Crystal & Space group & System & Theory & Remark & Result & experimental value \\
\hline
cubic In₂Ni₆Sc₃ & #229 & - & DFT-r2SCAN & - & L* 84; CIELAB red-green coordinate a* 0.00; b* 7; CIELAB chroma C* 7 & - \\
rhombohedral Mg₂P₂Se₆ & #148 & self-localized electron & r2SCAN+rVV10 & - & self-trapping energy 0.26 eV; level position below the CBM 1.07 eV; energy cost of the lattice distortion 0.81 eV & - \\
rhombohedral LaAlO3 & R-3c & +1.6% uniaxial strain along [0001] & rSCAN & - & computed smallest valence-to-conduction band gap at the same k-point 4.393 eV & unstrained LaAlO3 (R-3c): band gap = 5.6 eV (single crystal, optical measurement) \\
SrFe3(PO4)3 & Imma & - & r2SCAN+U & - & C11 212 GPa; C12 79.3 GPa; C13 72.3 GPa; C22 189 GPa; C23 65.7 GPa; C33 212 GPa & - \\
2D heterostructure InSe/HgI₂ & - & - & r2SCAN+rVV10 with HSE06 band edges & this method failed a lab check: barrier for holes & valence band offset E_v(HgI₂) − E_v(InSe) 0.021 eV & - \\
monoclinic ZnSrGe₂O₆ & #15 & - & DFT-r2SCAN & - & distance to the convex hull 67 meV/atom; cohesive energy per atom 4.89 eV per atom; density 4.53 g/cm³ & - \\
orthorhombic Sn₄IrY₂ & #38 & - & DFT-r2SCAN & - & formation energy -0.58 eV per atom & - \\
monoclinic Y₂TlNa₃O₆ & #12 & - & r2SCAN with spin–orbit coupling & - & r2SCAN gap with SOC 2.50 eV & - \\
Pd6Au5Ge & Immm & - & DFT-r2SCAN & - & computed band-gap energy 0.00 eV & - \\
tetragonal In₈Rh₄Ca & #139 & - & DFT-r2SCAN & - & real part of the dielectric function at 633 nm -2.3; absorptive part ε_2 of the complex permittivity for 633 nm light 11 & - \\
Ba2Pd6ZnGe & C2/m & - & DFT-r2SCAN & - & orbital-resolved DOS at E_F for Ba 5d (eV⁻¹ per Ba atom) 0.18; orbital-resolved DOS at E_F for Pd 4d (eV⁻¹ per Pd atom) 0.14; orbital-resolved DOS at E_F for Zn 3d (eV⁻¹ per Zn atom) 0.007; orbital-resolved DOS at E_F for Ge 4s (eV⁻¹ per Ge atom) 0.025; orbital-resolved DOS at E_F for Ge 4p (eV⁻¹ per Ge atom) 0.62 & - \\
orthorhombic Al₂PAsO₈ & #65 & - & HSE06+BSE & - & exciton binding energy (lowest direct state) 0.487 eV; refractive index at λ = 589 nm from the Bethe–Salpeter equation 1.855 & - \\
orthorhombic Ag₃CaSr & #63 & - & DFT-r2SCAN & - & shear modulus 16.0 GPa; elastic modulus (E) 42.3 GPa; Poisson's ratio 0.32; density 5.60 g/cm³; bulk modulus −V(∂P/∂V) 37.9 GPa; universal elastic anisotropy index 0.52 & - \\
tetragonal AgMgLa₂ & #123 & - & DFT-r2SCAN & - & wavelength of the reflectance dip 560 nm; reflectivity at the dip 52 % & - \\
orthorhombic Cu₂Pt₃Ti & #65 & - & DFT-HSE06 & - & volume 14.0 Å^3/atom & - \\
monoclinic NpO₈I₂ & #14 & - & r2SCAN+rVV10 shifted to the HSE06 gap & - & long-wavelength limit of the optical refractive index n_∞ 1.98; electronic part of the relative permittivity (ε_el) 3.92; real part of the complex refractive index at 589 nm 2.02; zero-frequency electronic birefringence Δn(0) 0.159; birefringence at 589 nm 0.180; Abbe value 32 & - \\
cubic Fe₇LaO₁₂ & #204 & - & DFT-HSE06 & - & net magnetization 0.65 μB per atom & - \\
orthorhombic In₄IrNiSc₂ & #38 & - & DFT-r2SCAN & - & incompressibility 105 GPa & - \\
hexagonal Mn₄Sr₃RaO₁₂ & #187 & - & r2SCAN with spin–orbit coupling & - & MAE/V -0.19 MJ/m³; magnetocrystalline anisotropy (MCA) -0.071 meV per magnetic atom & - \\
hexagonal Mo₃VSe₈ & #187 & - & DFT-HSE06 & - & computed minimum vertical gap between the valence and conduction bands 0.51 eV & - \\
MgSn(BO3)2 & R-3 & at 600 K & DFT-r2SCAN & - & median mean free path of heat-carrying phonons 23 nm; median group velocity of heat-carrying phonons 4.0 km s⁻¹; median relaxation time τ of the heat carriers 5.3 ps & - \\
tetragonal Cu₅Rh & #123 & - & RPA@r2SCAN & - & structural energy difference relative to the C2/m form 19.86 meV/atom & - \\
rhombohedral Cr₂SrTl₂O₈ & #166 & - & DFT-r2SCAN & - & shear modulus 7.7 GPa; elastic modulus (E) 21.8 GPa; Poisson's ratio 0.41; density 5.89 g/cm³; bulk modulus −V(∂P/∂V) 39.9 GPa; universal elastic anisotropy index 4.9 & - \\
rhombohedral Ga₂ZnIrSc₄ & #166 & (0001) surface plane, Zn termination above Sc and, on the other side, Sc termination above Ga & DFT-r2SCAN & - & γ_avg 1.51 J m⁻²; mean tensile surface stress τ (in-plane average) 0.3 N/m & - \\